Task: estimate the r²SCAN+U result for monoclinic HfV2O6 (space group C2/m).
Answer: root-mean-square displacement of hafnium atoms along a at 298 K 0.076 Å, b-axis RMS displacement of Hf at 298 K 0.064 Å, rms displacement of Hf along c at 298 K 0.083 Å, root-mean-square displacement of vanadium atoms along a at 298 K 0.076 Å, b-axis RMS displacement of V at 298 K 0.061 Å and rms displacement of V along c at 298 K 0.063 Å

Q: What does HSE06 hybrid DFT give for the (110) face of monoclinic Cu2ZnSiTe2Se2 (space group C2) (terminated by a half layer of Zn, with Se beneath, from the bulk band edges)?
A: The E_vac − E_CBM is 4.31 eV.

Q: What does r2SCAN meta-GGA give for the (110) face of tetragonal V8Mn (space group I4/mmm) (terminated by 3 V, with V2Mn beneath)?
A: The local moment on the manganese atoms nearest the surface is 2.08 μB.

In experiments on Fe4N (Pm-3m), the formation enthalpy is -10.67 kJ/mol (298 K).
Task: estimate the r2SCAN meta-GGA result for antiperovskite tetrairon mononitride.
Answer: E_f -0.06 eV per atom

Q: What does HSE06 hybrid DFT give for the (110) face of tetragonal Zr4PtCu (space group P4/mmm) (9.3 Å slab) (remark: doubtful: it includes the strain energy of another functional's geometry)?
A: The surface energy σ is 1.82 J/m².

Q: What does HSE06 hybrid DFT give for Ge on Si's site next to Mg on Si's site in β-Si3N4 (space group P63/m)?
A: The acceptor level (0/−1) above Ev is 0.66 eV and the acceptor level (0/−1) below Ec is 5.12 eV.

Task: estimate the r²SCAN+rVV10 result for tetragonal Cs2HgO2(110) deposited on cubic Si(100), fit 3.
Answer: ideal work of separation 1.64 J/m², shortest nearest-neighbor distance across the interface 1.60 Å and dipole potential step across the interface -2.29 eV

Task: estimate the r2SCAN meta-GGA result for cubic NiZnP (space group F-43m).
Answer: compression modulus 144 GPa

Task: estimate the r2SCAN meta-GGA result for Sr4Ce3PaN8 (space group R-3m).
Answer: avg. Bader vol. (Sr) 17.7 Å^3, avg. Bader vol. (Ce) 17.5 Å^3, avg. Bader vol. (Pa) 17.2 Å^3 and avg. Bader vol. (N) 16.8 Å^3

Task: estimate the GGA-PBEsol result for tetragonal Sr2AgZn (space group P4/mmm).
Answer: electrical resistivity at 300 K 23.5 μΩ·cm

Task: estimate the r2SCAN meta-GGA result for tetragonal VNiPt2 (space group P4/mmm).
Answer: maximum on-site magnetic moment 1.58 μB, μ0M 0.25 T, abs((N_↑ − N_↓)/(N_↑ + N_↓)) at EF 90 % and min(E_non-FM) − EFM 28 meV per magnetic atom

Task: estimate the r2SCAN meta-GGA result for monoclinic Na2MgGeO4 (space group Pc).
Answer: LTC in the direction of easiest heat flow at room temperature from the phonon Boltzmann equation at the r2SCAN level 9.03 W/m-K

Q: What does r2SCAN meta-GGA give for Ba2AgBiO6 (space group C2/m)?
A: The principal component of the electric field gradient at the silver site is -6.07 ×10²¹ V/m², the asymmetry parameter η of the Ag EFG tensor is 0.15, the principal component of the electric field gradient at the barium site is 4.59 ×10²¹ V/m², the asymmetry parameter η of the Ba EFG tensor is 0.65, the magnitude of the Ba quadrupole coupling constant is 26.2 MHz and the frequency of the uppermost Ba NQR line is 14.0 MHz.

Task: estimate the r²SCAN shifted to the HSE06 gap result for trigonal TbDyCu2O4 (space group P-3m1) (remark: 4f levels left out).
Answer: energy at which direct absorption first reaches 1 per micrometre 4.02 eV, calculated absorption onset energy minus bandgap 0.10 eV, energy at which direct absorption first reaches 10 per micrometre 4.07 eV, direct absorption coefficient at 589 nm 0.00 per μm and ideal PCE at 0.5 μm absorber thickness (direct transitions only) 0.0 %

Task: estimate the HSE06 hybrid DFT result for orthorhombic TaW3N4 (space group Amm2).
Answer: mean density of states in a window of roughly ±0.2 eV centred on EF 0.371 states/eV per atom

Q: What does a dielectric-dependent hybrid + SOC give for β-AlGaO3/β-(Al0.625Ga0.375)2O3 (substrate: β-Al0.5Ga1.5O3(010)) (remark: this method failed a lab check: barrier for holes)?
A: The Ev(β-AlGaO3) - Ev(β-(Al0.625Ga0.375)2O3) is 0.069 eV.

Task: estimate the r²SCAN+rVV10 result for a neutral C_i center in cubic Nb6PdGa (space group Pm-3) (32-atom supercell).
Answer: mean density of states in a window of roughly ±0.4 eV centred on EF 0.992 states/eV per atom

Q: What does r2SCAN meta-GGA give for orthorhombic Ga5As3S3 (space group Pmm2) (remark: signs depend on the cell's orientation)?
A: The ionic contribution to the Pockels coefficient r51 is 0.29 pm/V, the ionic contribution to the Pockels coefficient r23 is -0.57 pm/V, the ionic contribution to the Pockels coefficient r42 is -0.51 pm/V, the ionic contribution to the Pockels coefficient r13 is 0.46 pm/V and the ionic contribution to the Pockels coefficient r33 is -0.04 pm/V.

Q: What does r2SCAN meta-GGA give for Ca2ReN3 (space group C2/c)?
A: The density of states at the Fermi level with spin-orbit coupling is 0.09 per eV per atom.

Experiment gives RbSc(SeO3)2 (P63mc) an optical gap of 4.9 eV (298 K, UV-vis diffuse reflectance).
Q: What does HSE06 hybrid DFT give for hexagonal RbSc(SeO3)2 (space group P6_3mc)?
A: The calculated smallest valence-to-conduction band separation at the same k-point is 5.95 eV and the calculated SOC-corrected band gap is 5.93 eV.

Q: What does r²SCAN+rVV10 shifted to the HSE06 gap give for cubic perovskite caesium calcium bromide?
A: The energy at which direct absorption first reaches 10 per micrometre is 6.26 eV, the direct absorption coefficient at 589 nm is 0.00 per μm and the ideal PCE at 0.5 μm absorber thickness (direct transitions only) is 0.0 %.

Task: estimate the r2SCAN meta-GGA result for CaTa6C3S6 (space group C2/m).
Answer: R at λ = 450 nm 36 %, R at λ = 550 nm 28 %, R at λ = 633 nm 25 % and R at λ = 650 nm 24 %

Task: estimate the r²SCAN+rVV10 result for Zn(0001) bonded to MoN(0001) (δ-MoN structure).
Answer: ideal work of separation 2.07 J/m², Young contact angle θY 0 ° and equilibrium interfacial distance d0 1.35 Å

Q: What does r²SCAN with HSE06 band edges give for N on O's site in ZnSb2O6 (space group P42/mnm) (site 4f at 0.31 0.31 0)?
A: The emission linewidth at room temperature for hole capture by the -1 charge state is 0.61 eV.

Task: estimate the r2SCAN meta-GGA result for cubic Ti6Ni7Ga16 (space group Fm-3m).
Answer: ħω_p (intraband, unscreened) 2.06 eV, lowest plasmon energy 16.73 eV, opaque-surface solar absorptance α_sol 45 %, daylight transmission at 10 nm thickness 21 % and average interband contribution to Im(ε) in the 800–2500 nm range 36

Task: estimate the r²SCAN + SOC result for orthorhombic CaPtP (space group Pmc2_1) (remark: The undoped crystal's own electrons and holes change the coefficient by 10 μV/K or more up to 10²⁰ per cm³ at 300 K, up to 10²⁰ at 600 K and up to 10²¹ at 900 K, and the second set's often at heavier doping and lower temperature too. Those values, of which some even have their sign reversed, hang on the overlap, and on giving electrons and holes the same relaxation time. r2SCAN can close a real gap. HSE06 gives these bands no gap).
Answer: intrinsic a-axis conductivity per unit relaxation time (σa/τ) at room temperature 12 ×10¹⁸ per Ω m s, intrinsic a-axis conductivity per unit relaxation time (σa/τ) at T = 600 K 15 ×10¹⁸ per Ω m s, intrinsic a-axis conductivity per unit relaxation time (σa/τ) at T = 900 K 20 ×10¹⁸ per Ω m s, b-axis electrical conductivity per relaxation time σ/τ of the undoped material at room temperature 12 ×10¹⁸ per Ω m s, b-axis electrical conductivity per relaxation time σ/τ of the undoped material at 600 K 14 ×10¹⁸ per Ω m s and b-axis electrical conductivity per relaxation time σ/τ of the undoped material at 900 K 15 ×10¹⁸ per Ω m s

Q: What does r²SCAN + SOC give for holes in orthorhombic CuPtRhS4 (space group Imma) (remark: The undoped crystal's own electrons and holes change the coefficient by 10 μV/K or more up to 10¹⁹ per cm³ at 600 K and up to 10²⁰ at 900 K, and the second set's often at heavier doping and lower temperature too. Those values, of which some even have their sign reversed, hang on the gap, and on giving electrons and holes the same relaxation time. r2SCAN usually makes a gap too narrow. HSE06 gives these bands a gap of 1.32 eV)?
A: The thermoelectric power (TEP) at room temperature with doping of 1e+18 per cubic centimetre is 767 μV/K, the thermoelectric power (TEP) at room temperature with doping of 1e+19 per cubic centimetre is 569 μV/K, the thermoelectric power (TEP) at room temperature with doping of 1e+20 per cubic centimetre is 371 μV/K and the thermoelectric power (TEP) at room temperature with doping of 1e+21 per cubic centimetre is 173 μV/K.

Task: estimate the r2SCAN meta-GGA result for tetragonal Ca2Cu3Ga4Al (space group P-4m2).
Answer: width of the hyperbolic frequency range 0.00 eV and average interband contribution to Im(ε) in the 800–2500 nm range 33

Q: What does r2SCAN meta-GGA give for MnAu5 (space group Pmmn)?
A: The D_calc is 16.71 g cm⁻³, the decomposition energy (negative if stable) is 13 meV per atom, the cohesion energy is 3.52 eV per atom and the D(EF) is 0.26 per eV per atom.

Task: estimate the r2SCAN meta-GGA result for tetragonal Hf4AlBi2 (space group I4/mcm).
Answer: D_calc 11.9 g cm⁻³

Task: estimate the r²SCAN+rVV10 result for monoclinic C12H11Br2CuN3 (space group P2_1).
Answer: avg. Bader vol. (Cu) 11.6 Å^3, avg. Bader vol. (C) 9.9 Å^3, avg. Bader vol. (N) 12.7 Å^3, avg. Bader vol. (H) 6.3 Å^3 and avg. Bader vol. (Br) 35.5 Å^3

Q: What does r2SCAN meta-GGA give for monoclinic Ca8Mn3N8 (space group C2/m)?
A: The DOS at the Fermi level is 0.26 per eV per atom.